Calculated properties

At the a learned potential, harmonic, at constant volume, without any electrons' part, on a structure that the potential relaxed and DFT didn't level, Gd2SnGeO7 (space group Imma) shows a harmonic heat capacity at 298 K by a learned potential of 208 J/(mol K).
According to r²SCAN, TiMoIr6 (space group P4/mmm) has an energy above hull of 0.0 meV/atom, a cohesive energy of 7.22 eV/atom, a states at Fermi level of 0.32 per eV per atom, an unenhanced Sommerfeld coefficient of 6.00 mJ/(mol K²), a density of 18.77 g/cm³ and a formation energy with spin-orbit coupling of -0.580 eV/atom.
At the r²SCAN level, BaMgZnSi2 (space group I-4m2) shows an energy above hull of 15 meV/atom, a cohesive energy of 3.28 eV/atom, a states at Fermi level of 0.14 per eV per atom, an unenhanced Sommerfeld coefficient of 1.60 mJ/(mol K²) and a density of 4.27 g/cm³.
According to PBEsol+DMFT, SrCuTeO6 (space group P-31c) (under biaxial strain of +2.4% in the (0001) plane, other dimensions fixed) has an electronic heat capacity coefficient γ of 12.708 mJ/(mol K²).
According to PBEsol+DMFT, Sc4ZrTaCo6 (space group I4/mmm) has an electronic heat capacity coefficient γ of 50.17 mJ/(mol K²).
According to r²SCAN+rVV10, Y6SnBi2Te3 (space group C2/m) has an energy above hull of 9 meV/atom, a cohesive energy of 4.87 eV/atom, a states at Fermi level of 0.31 per eV per atom, an unenhanced Sommerfeld coefficient of 8.8 mJ/(mol K²), a density of 6.70 g/cm³ and a formation energy with spin-orbit coupling of -1.345 eV/atom.
According to r²SCAN+rVV10, Rb2TiBr6 (space group Fm-3m) has an isochoric heat capacity (50 K) of 127.8 J/(mol K), an isochoric heat capacity (100 K) of 181.8 J/(mol K), an isochoric heat capacity (200 K) of 210.6 J/(mol K), an isochoric heat capacity (298 K) of 217.8 J/(mol K), an isochoric heat capacity (600 K) of 223.2 J/(mol K) and an isochoric heat capacity (1000 K) of 224.1 J/(mol K).
According to r²SCAN, AuGa2 has a volume change on forming from the elements of 1.47 %, a heat of formation of -65.1 kJ/mol, an energy above competing phases of -23.1 kJ/mol, a Young's modulus of 52.1 GPa, a bulk modulus of 87 GPa and a shear modulus of 19 GPa.
According to r²SCAN, CeAuAl3 (space group I4mm) has an energy above hull of 0.0 meV/atom, a cohesive energy of 4.31 eV/atom, a states at Fermi level of 0.28 per eV per atom, an unenhanced Sommerfeld coefficient of 3.30 mJ/(mol K²), a density of 6.82 g/cm³ and a formation energy with spin-orbit coupling of -0.679 eV/atom. Measurements on it find a Sommerfeld coefficient of 227 mJ/(mol K²) (in the antiferromagnetic state, below 1 K, by heat capacity, on a polycrystal).
According to r²SCAN, Y2Pt4Al5 (space group Fmmm) has an energy above hull of 82 meV/atom, a cohesive energy of 5.55 eV/atom, a states at Fermi level of 0.31 per eV per atom, an unenhanced Sommerfeld coefficient of 7.9 mJ/(mol K²), a density of 9.07 g/cm³ and a formation energy with spin-orbit coupling of -1.081 eV/atom.
According to r²SCAN, amorphous Co74Zr11Al10Si5 (remark: a learned potential made the glass) has a vibrational entropy at 300 K of 3.58 k_B per atom and a zero-point energy of 37.2 meV/atom.
At the r²SCAN+DMFT at 600 K with a fixed double counting level, TiCN2 (space group P2/c) (double counting: fixed, bands: r2scan, kelvin: 600) shows a magnetic ions' share of the states at the poorer edge of the gap by DMFT, taken as 0 if there is no gap or a wide band sets it of 0.00 % and an electronic heat capacity coefficient by DMFT of 4 mJ/(mol K²).
At the PBEsol+DMFT level, ordered RhCd0.5Zn1.5 (space group Cmmm) shows an electronic heat capacity coefficient γ of 2.166 mJ/(mol K²).
At the PBEsol+DMFT level, NbSi2 (space group Cmcm) ((001) in-plane biaxial strain of -1.2%) shows an electronic heat capacity coefficient γ of 3.165 mJ/(mol K²). When unstrained NbSi2 (P6222) is measured, the Sommerfeld coefficient is 3.45 mJ/(mol K²) (low-temperature specific heat).
At the PBEsol+DMFT level, Ni3In (space group P63/mmc) shows an electronic heat capacity coefficient γ of 28.112 mJ/(mol K²). Experimentally, it has a Sommerfeld coefficient of 51.6 mJ/(mol K²) (with the phonons' share taken from Ni₃Sn, at a low temperature, from the heat capacity, on a sintered polycrystal).
According to r²SCAN+rVV10, a-Ta-Si-O (cation ratio Ta:Si = 82:18) (remark: a learned potential made the glass) has a vibrational entropy at 300 K of 2.36 k_B per atom and a zero-point energy of 76.8 meV/atom.